Simulation summary

Formula; Space group; Functional; Remark; Result; measured
Cs₄PuF₇; #12; DFT (r2SCAN); -; "hull distance 73 meV/atom; crystal binding energy relative to isolated atoms 4.27 eV/atom; density 4.70 g/cc; E_form (SOC) -3.244 eV/atom"; -
talc-1A (Mg₃Si₄O₁₀(OH)₂); -; r2SCAN+rVV10; -; "hull distance 0.0 meV/atom; crystal binding energy relative to isolated atoms 5.87 eV/atom; density 2.84 g/cc"; density = 2.7 g/cm³ (talc, from specific gravity)
LaPaSe4; P4/mmm; r2SCAN+rVV10; -; "hull distance 56 meV/atom; crystal binding energy relative to isolated atoms 5.47 eV/atom; density 6.93 g/cc; E_form (SOC) -1.827 eV/atom"; -
SrBeGeO₄; #82; DFT (r2SCAN); -; "hull distance 18 meV/atom; crystal binding energy relative to isolated atoms 5.62 eV/atom; density 4.18 g/cc"; -
TlPbLaBr6; P-31c; r2SCAN+rVV10; -; "hull distance 80 meV/atom; crystal binding energy relative to isolated atoms 3.59 eV/atom; density 4.92 g/cc; E_form (SOC) -1.469 eV/atom"; -
CsNaGe₂; #14; DFT (r2SCAN); -; "hull distance 0.0 meV/atom; crystal binding energy relative to isolated atoms 2.66 eV/atom; density 3.87 g/cc"; -
LiSrMnCl₆; #5; r2SCAN+U+rVV10; -; "hull distance 49 meV/atom; density 2.76 g/cc"; -
AlRhNpO₆; #102; r2SCAN+U; -; "hull distance 69 meV/atom; density 7.69 g/cc"; -
Ba3Ga(BO3)3; R-3; DFT (r2SCAN); -; "hull distance 0.0 meV/atom; crystal binding energy relative to isolated atoms 6.17 eV/atom; density 5.20 g/cc"; -
Na₃SmBr₆; #148; r2SCAN+rVV10; 4f levels left out; "hull distance 38 meV/atom; density 3.75 g/cc"; -
monoclinic Cu₃SbS₃; -; DFT (r2SCAN); -; "hull distance 44 meV/atom; crystal binding energy relative to isolated atoms 3.56 eV/atom; density 5.09 g/cc; E_form (SOC) -0.262 eV/atom"; density = 5.07 g/cm³ (skinnerite, monoclinic, single crystal), formation enthalpy = -219 kJ/mol, or -0.3243 eV/atom (powder, 298 K, EMF with a Cu+ solid electrolyte)
Y₆O₅F₈; #18; DFT (r2SCAN); -; "hull distance 13 meV/atom; crystal binding energy relative to isolated atoms 6.68 eV/atom; density 5.11 g/cc"; -
Zr3Ni4Bi2Sb2; I-42m; DFT (r2SCAN); -; "hull distance 0.0 meV/atom; crystal binding energy relative to isolated atoms 4.72 eV/atom; density 8.50 g/cc; E_form (SOC) -0.574 eV/atom"; -
YZn₃As₃; #62; DFT (r2SCAN); -; "hull distance 56 meV/atom; crystal binding energy relative to isolated atoms 3.07 eV/atom; density 5.97 g/cc"; -
BaCuAs; P-6m2; r2SCAN+rVV10; -; "hull distance 0.0 meV/atom; crystal binding energy relative to isolated atoms 4.05 eV/atom; density 6.21 g/cc"; -
Tl3Ca2PaSe6; C2/m; r2SCAN+rVV10; -; "hull distance 0.0 meV/atom; crystal binding energy relative to isolated atoms 4.32 eV/atom; density 6.65 g/cc; E_form (SOC) -1.413 eV/atom"; -
Sb₂TeCl; #166; r2SCAN+rVV10; -; "hull distance 36 meV/atom; crystal binding energy relative to isolated atoms 2.74 eV/atom; density 5.23 g/cc; E_form (SOC) -0.378 eV/atom"; -
RbMg₂PuCl₈; #2; r2SCAN+rVV10; -; "hull distance 105 meV/atom; crystal binding energy relative to isolated atoms 3.81 eV/atom; density 3.25 g/cc; E_form (SOC) -2.243 eV/atom"; -
C₄H₇N₂O₃PZn; #19; r2SCAN+rVV10; -; "hull distance 167 meV/atom; crystal binding energy relative to isolated atoms 4.56 eV/atom; density 2.14 g/cc"; -
ZrRuZn4; F-43m; DFT (r2SCAN); -; "hull distance 0.0 meV/atom; crystal binding energy relative to isolated atoms 3.37 eV/atom; density 8.72 g/cc"; -
MgMnInO₄; #91; r2SCAN+U; -; "hull distance 62 meV/atom; density 5.17 g/cc"; -
MnI₂F; #2; r2SCAN+U+rVV10; -; "hull distance 128 meV/atom; density 4.43 g/cc"; -
RbBe₂RhF₈; #166; DFT (r2SCAN); -; "hull distance 80 meV/atom; crystal binding energy relative to isolated atoms 4.55 eV/atom; density 3.26 g/cc"; -
Sb2O3; P21/c; DFT (r2SCAN); -; "hull distance 18 meV/atom; crystal binding energy relative to isolated atoms 4.11 eV/atom; density 5.30 g/cc; E_form (SOC) -1.374 eV/atom"; Sb2O3 (phase not stated): cohesive energy = 4.0547 eV per atom (0 K), density = 5.5 g/cm³, formation enthalpy = -708.8 kJ/mol (298 K)
Rb3NaV2Cl9; C2/m; r2SCAN+U+rVV10; -; "hull distance 27 meV/atom; density 3.07 g/cc"; -
Fr2CuSb; Cmcm; r2SCAN+rVV10; -; "hull distance 33 meV/atom; density 6.43 g/cc; E_form (SOC) -0.370 eV/atom"; -
NaMgScF₆; #163; DFT (r2SCAN); -; "hull distance 37 meV/atom; crystal binding energy relative to isolated atoms 5.16 eV/atom; density 2.92 g/cc"; -
C₇H₁₀BrNO₄S; #2; r2SCAN+rVV10; -; "hull distance 186 meV/atom; crystal binding energy relative to isolated atoms 4.54 eV/atom; density 1.95 g/cc"; -
C₂H₅CuO₄P; #14; r2SCAN+rVV10; -; "hull distance 179 meV/atom; crystal binding energy relative to isolated atoms 4.43 eV/atom; density 2.39 g/cc"; -
C₂₀H₁₄OS; #11; r2SCAN+rVV10; -; "hull distance 198 meV/atom; crystal binding energy relative to isolated atoms 5.35 eV/atom; density 1.43 g/cc"; -
indium gallium zinc oxide (ZnInGaO₄); #63; DFT (r2SCAN); -; "hull distance 62 meV/atom; crystal binding energy relative to isolated atoms 4.42 eV/atom; density 6.25 g/cc"; ZnInGaO4 (R-3m): density = 6.1 g/cm³ (single crystal, epitaxial film, X-ray reflectivity)
Cs₃AgSe₂; #167; r2SCAN+rVV10; -; "hull distance 0.0 meV/atom; crystal binding energy relative to isolated atoms 2.89 eV/atom; density 4.22 g/cc"; -